{"formula": "strontium zinc arsenide SrZn2As2", "sg": "I4/mmm, No. 139", "xc": "DFT-r2SCAN", "mean Bader basin volume (Sr) [Å³]": 20.3, "mean Bader basin volume (Zn) [Å³]": 14.2, "mean Bader basin volume (As) [Å³]": 30.0}
{"formula": "Li2BaGeSe4", "sg": "I-42m, No. 121", "case": "temperature: 300, bands: hse06, carriers: holes, doping: 19", "xc": "strained cells' levels (r2SCAN, without spin-orbit coupling)", "holes' deformation potential [eV]": 1.1}
{"formula": "ZrAuAl intermetallic", "sg": "P-6m2, No. 187", "xc": "DFT-r2SCAN", "mean Bader basin volume (Zr) [Å³]": 15.1, "mean Bader basin volume (Au) [Å³]": 28.9, "mean Bader basin volume (Al) [Å³]": 11.5}
{"formula": "La4NiZn intermetallic", "sg": "F-43m, No. 216", "xc": "DFT-r2SCAN", "electrons per atom (filled shells, La 5d)": 2.4, "band centre from the Fermi level (filled shells, La 5d) [eV]": -1.35, "electrons per atom (filled shells, La 4f)": 0.1, "band centre from the Fermi level (filled shells, La 4f) [eV]": -1.15, "electrons per atom (filled shells, Ni 3d)": 8.8, "band centre from the Fermi level (filled shells, Ni 3d) [eV]": -2.18}
{"formula": "WMo2Si2C5", "sg": "R3m, No. 160", "xc": "PET-OMAD-S (machine-learned potential)", "volume [Å³ per atom]": 12}
{"formula": "tetragonal scheelite BVO", "xc": "DFT-r2SCAN", "remark": "without LO-TO splitting", "highest zone-center phonon [cm⁻¹]": 825, "experiment": "BiVO4 (monoclinic scheelite (clinobisvanite), C2/c): highest zone-centre phonon = 826 cm⁻¹ (powder, Raman spectroscopy)"}
{"formula": "yttrium gallium selenide Y2GaSe", "sg": "Cmcm, No. 63", "xc": "DFT-r2SCAN", "plasma frequency [eV]": 3.09, "rms Fermi velocity [×10⁵ m/s]": 4.75, "resistivity times mean free path [×10⁻¹⁶ Ω m²]": 25.6, "lowest plasma frequency [eV]": 2.39, "highest plasma frequency [eV]": 3.90, "resistivity times mean free path along best axis [×10⁻¹⁶ Ω m²]": 16.6}
{"formula": "barium lanthanum fluoride Ba2LaF8", "sg": "Immm, No. 71", "xc": "DFT-r2SCAN", "unscreened plasma energy of free electrons [eV]": 0.30, "least unscreened plasma energy over polarisations [eV]": 0.19, "lowest plasmon [eV]": 0.84, "width of clear window above plasmon [eV]": 0.00, "sunlight absorbed by an opaque piece [%]": 91, "daylight through a 10 nm film [%]": 97}